DFT results

[DFT-r2SCAN] HfZrMoCu in F-43m, No. 216: states at Fermi level with spin-orbit coupling = 0.67 per eV per atom
[DFT-HSE06] (010)-oriented La2AgF8 surface in C2/m, No. 12, slab thickness = 5.6 Å: work function = 6.10 eV
[DFT-r2SCAN] Sr3In9Ge2 in Immm, No. 71: plasma frequency = 3.83 eV, rms Fermi velocity = 6.75 ×10⁵ m/s, resistivity times mean free path = 24.2 ×10⁻¹⁶ Ω m², lowest plasma frequency = 3.25 eV, highest plasma frequency = 4.60 eV, resistivity times mean free path along best axis = 17.8 ×10⁻¹⁶ Ω m²
[DFT-HSE06] CdZnSe2 in R3m, No. 160, neutral cadmium-on-zinc antisite (Cd_Zn) (site 1 of 2), cell size N_atoms = 32: theoretical widest gap near the Fermi level = 1.702 eV, theoretical gap between filled and empty levels = 1.702 eV; vs experiment: undoped CdZnSe2 (alloy, F-43m): band gap = 2.1 eV (experimental value quoted from Adachi's 2009 compilation)
[HSE06 + spin-orbit coupling] CaLaON in P4/mmm, electrons: highest power factor over relaxation time (300 K) = 5.9 ×10¹⁰ W/(m K² s), highest power factor over relaxation time (600 K) = 21 ×10¹⁰ W/(m K² s), highest power factor over relaxation time (900 K) = 42 ×10¹⁰ W/(m K² s)
[DFT-r2SCAN] Cs3YF6 in I4/mmm, No. 139: electron effective mass = 0.52 electron masses
[DFT-r2SCAN] TlNdMo2O8 in P4/nnc, No. 126: volume = 15.8 Å³ per atom
[DFT-r2SCAN] LaScS3 in Pnma, No. 62: rms displacement at 298 K (La, a) = 0.104 Å, rms displacement at 298 K (La, b) = 0.073 Å, rms displacement at 298 K (La, c) = 0.088 Å, rms displacement at 298 K (Sc, a) = 0.091 Å, rms displacement at 298 K (Sc, b) = 0.085 Å, rms displacement at 298 K (Sc, c) = 0.080 Å
[DFT-r2SCAN] Pb2FePuO8 in Cmmm, No. 65: distance to the next valence band of its spin = 0.13 eV
[LAK] LaPtPb2Si in I4mm: density of states within about 0.2 eV of the Fermi level = 0.268 states/eV per atom
[r2SCAN with HSE06 band edges] Na2Se3 in Pnma, No. 62, bromine-on-selenium substitution (Br_Se), on the 4c site with fractional coordinates (0.02, 0.25, 0.65) (remark: further charges may be stable): transition level above valence band (+1/-1) = 0.45 eV, transition level below conduction band (+1/-1) = 0.95 eV
[DFT-PBEsol] zinc-blende BP in F-43m, No. 216, +1.5% [110]/[001] shear strain: energy relative to the unstrained cell = 1.521 meV/atom, shear stress = 2.822 GPa
[DFT-r2SCAN] TiNb5B3 in R3, No. 146, fixed TiNb5C3 cell: mean distance to the nearest neighbour = 2.218 Å, mean distance from the B site to its 6 nearest neighbours = 2.223 Å
[DFT-r2SCAN] Ni5Os2 in C2/c, (221) surface, no spin: work function = 5.17 eV
[r2SCAN + spin-orbit coupling] Ag3AsO4 in P-43n, electrons (remark: The undoped crystal's own electrons and holes change the coefficient by 10 μV/K or more up to 10¹⁹ per cm³ at 300 K, up to 10¹⁹ at 600 K and up to 10²⁰ at 900 K, and the second set's often at heavier doping and lower temperature too. Those values hang on the gap, and on giving electrons and holes the same relaxation time. r2SCAN usually makes a gap too narrow. HSE06 gives these bands a gap of 1.23 eV): Seebeck coefficient at 300 K (doping 1e+18 per cm³) = -104 μV/K, Seebeck coefficient at 300 K (doping 1e+19 per cm³) = -123 μV/K, Seebeck coefficient at 300 K (doping 1e+20 per cm³) = -43 μV/K
[DFT-PBEsol] FeCuN in P4/nmm, at 12 GPa: density of states within about 0.2 eV of the Fermi level = 0.919 states/eV per atom, spin polarisation near the Fermi level = -45.93 %, largest spin moment on one atom = 1.359 μB